DFT results

## MgLaNi2Si2 (space group P-3m1)
PBEsol results
B_0: 110 GPa

## Zr2Pd4In3 (space group P-3m1, trigonal)
r2SCAN results
maximum ρλ over the transport axes: 24.5 ×10⁻¹⁶ Ω m²

## La2Ru4Si3GeN2 (space group Amm2, orthorhombic)
PET-OMat-S (machine-learned potential) results
ΔE_f: -0.81 eV per atom

## In3Se2 (space group Fdd2)
r2SCAN+rVV10 results
average volume of indium atoms by Bader partitioning: 23.5 Å^3
average volume of selenium atoms by Bader partitioning: 28.4 Å^3

## LaPdZn2Ga (space group Imm2)
r2SCAN results
La 5d orbital occupancy per atom: 2.3
E_F-referenced center of mass of the occupied La 5d partial DOS: -2.22 eV
La 4f orbital occupancy per atom: 0.2
E_F-referenced center of mass of the occupied La 4f partial DOS: -1.71 eV
Pd 4d orbital occupancy per atom: 9.4
E_F-referenced center of mass of the occupied Pd 4d partial DOS: -3.16 eV

## LaY2Cu2Ga2 (space group R-3m, rhombohedral)
r2SCAN results
Bader partial charge averaged over La sites: 1.50 e
Bader partial charge averaged over Y sites: 1.38 e
Bader partial charge averaged over Cu sites: -0.84 e
Bader partial charge averaged over Ga sites: -1.29 e

## Mn2RhSi (space group I-4m2, tetragonal)
r2SCAN results
perceptual lightness L*: 78
a*: 0.00
b* coordinate in CIELAB colour space: 1
CIE 1976 a,b chroma: 1

## Nd3GaC3 (101) (space group Pmma, orthorhombic)
r2SCAN+D4 results
surface energy per unit area: 1.17 J m⁻²

## Sn4SiS6 (space group Cc, monoclinic)
r2SCAN+rVV10 shifted to the HSE06 gap results
n_∞: 2.83
electronic contribution to the dielectric constant: 8.01
n(589 nm): 3.41
Δn(λ → ∞): 0.254
birefringence Δn at 589 nm: 0.702
photon energy hν at the 1 per micron onset of direct absorption: 1.98 eV

## D023 Pd3Tl
r2SCAN results
bare Drude plasma energy: 2.65 eV
minimum Drude plasma frequency over polarization directions: 2.57 eV
negative of the ratio of the real to the imaginary part of the permittivity at 633 nm: 0.56
solar absorptivity of the opaque material: 34 %
luminous transmittance T_lum for a 10 nm thin film: 24 %
hyperbolic bandwidth: 0.00 eV

## ZnIn2SnO6 (space group R3)
HSE06 results
calculated VBM–CBM gap: 3.01 eV

## alpha-quartz-type GaAsO4 (space group P3121, trigonal)
BLYP results
V/N: 15.3 A^3/atom
measured: volume = 13.61 Å³/atom (173 K, diffraction)